Computed values

The (110) surface of Mo5As4 (space group I4/m) (6.8 Å film) was studied in DFT-PBEsol, where its density of states within about 0.2 eV of the Fermi level equals 0.888 states/eV per atom.

Within DFT-PBE, antiperovskite Ni3CdN (+3% biaxial strain parallel to (001), zero out-of-plane strain) is found to have a density of states within about 0.2 eV of the Fermi level of 0.698 states/eV per atom, an energy relative to the unstrained cell of 25.17 meV/atom and a mean in-plane stress, positive in tension of 10.37 GPa.

Within DFT-PBE, TiP-type zirconium monoarsenide (+3.6% biaxial strain parallel to (0001)) is found to have a density of states within about 0.2 eV of the Fermi level of 0.356 states/eV per atom.

Within DFT-PBEsol, B2 ruthenium monoaluminide is found to have a density of states within about 0.2 eV of the Fermi level of 0.773 states/eV per atom, a mean Fermi velocity of 5.696 10⁵ m/s, a shear modulus (Hill average) of 116.5 GPa, a Young's modulus (Hill average) of 297.3 GPa, an elastic constant C11 of 342.9 GPa and an elastic constant C12 of 159.9 GPa. When it is measured, the shear modulus is 106 GPa (polycrystal, experimental column of Table 8) and the Young's modulus is 267 GPa (B2).

Hf1 N2 Ti1 (space group P4/nmm, tetragonal) was studied in DFT (LDA), where its density of states within about 0.2 eV of the Fermi level equals 0.382 states/eV per atom.

Cd1 Ti1 (space group P4/nmm, tetragonal) (+1% biaxial strain parallel to (001)) was studied in DFT-r2SCAN, where its density of states within about 0.2 eV of the Fermi level equals 0.589 states/eV per atom, its mean Fermi velocity equals 3.562 10⁵ m/s, its Drude plasma energy (mean over directions) equals 4.169 eV, its Drude plasma energy (in the basal plane) equals 4.363 eV, its Drude plasma energy (along c) equals 3.751 eV and its resistivity times mean free path, ρλ (mean over directions) equals 15.61 10⁻¹⁶ Ω m².

Within DFT-r2SCAN, Ag (space group Fm-3m) (at 4.5 GPa) (remark: doubtful) is found to have a density of states within about 0.2 eV of the Fermi level of 0.251 states/eV per atom.

Ti2HfCN2 (space group P3m1) was studied in DFT-PBE, where its density of states within about 0.2 eV of the Fermi level equals 0.357 states/eV per atom.

Within AM05, hcp titanium (+1.6% biaxial strain parallel to (0001), zero out-of-plane strain) is found to have a density of states within about 0.2 eV of the Fermi level of 1.111 states/eV per atom, a mean Fermi velocity of 2.671 10⁵ m/s, a Drude plasma energy (mean over directions) of 3.873 eV, a Drude plasma energy (in the basal plane) of 3.888 eV, a Drude plasma energy (along c) of 3.842 eV and a resistivity times mean free path, ρλ (mean over directions) of 11.49 10⁻¹⁶ Ω m². In experiments on unstrained Ti (P63/mmc), the plasma energy is 2.52 eV (Drude fit by eye to infrared optical constants).

Within PBEsol+SOC, NaCl-type hafnium monocarbide is found to have a density of states within about 0.2 eV of the Fermi level of 0.137 states/eV per atom.

The (110) surface plane of wolfram (W) (space group Im-3m, cubic) (8.9 Å thick film) was studied in DFT (LDA), where its density of states within about 0.2 eV of the Fermi level equals 0.755 states/eV per atom.

Within DFT (LDA), strontium monosilicide (SrSi) (space group Cmcm, orthorhombic) (in the CaSi lattice) is found to have a density of states within about 0.2 eV of the Fermi level of 0.356 states/eV per atom.

Within DFT-r2SCAN, Pd1 Si1 Ti1 (space group P4/nmm, tetragonal) is found to have a density of states within about 0.2 eV of the Fermi level of 0.666 states/eV per atom, a Drude plasma energy (mean over directions) of 5.098 eV, a Drude plasma energy (in the basal plane) of 5.878 eV, a Drude plasma energy (along c) of 2.976 eV, a resistivity times mean free path, ρλ (mean over directions) of 9.756 10⁻¹⁶ Ω m² and a resistivity times mean free path, ρλ (in the basal plane) of 7.572 10⁻¹⁶ Ω m².

Within BLYP, platinum (Pt) (space group Fm-3m, cubic) is found to have a density of states within about 0.2 eV of the Fermi level of 2.063 states/eV per atom, a mean Fermi velocity of 3.648 10⁵ m/s, a Drude plasma energy (mean over directions) of 7.958 eV and a resistivity times mean free path, ρλ (mean over directions) of 3.787 10⁻¹⁶ Ω m². In experiments on Pt (Fm-3m), the plasma energy is 5.15 eV (Drude fit by eye to infrared optical constants).

C15 HfW2 (space group Fd-3m) (-0.5% uniaxial strain along [111]) was studied in DFT-PBE, where its density of states within about 0.2 eV of the Fermi level equals 0.436 states/eV per atom, its energy relative to the unstrained cell equals 0.389 meV/atom and its uniaxial stress, positive in tension equals -1.351 GPa.

fluorite-type PtSn2 (space group Fm-3m, cubic) (+1.5% uniaxial strain parallel to [111]) was studied in DFT-r2SCAN, where its density of states within about 0.2 eV of the Fermi level equals 0.318 states/eV per atom, its mean Fermi velocity equals 9.258 10⁵ m/s, its Drude plasma energy (mean over directions) equals 5.886 eV, its Drude plasma energy (in the basal plane) equals 5.848 eV, its Drude plasma energy (along c) equals 5.961 eV and its resistivity times mean free path, ρλ (mean over directions) equals 14.56 10⁻¹⁶ Ω m².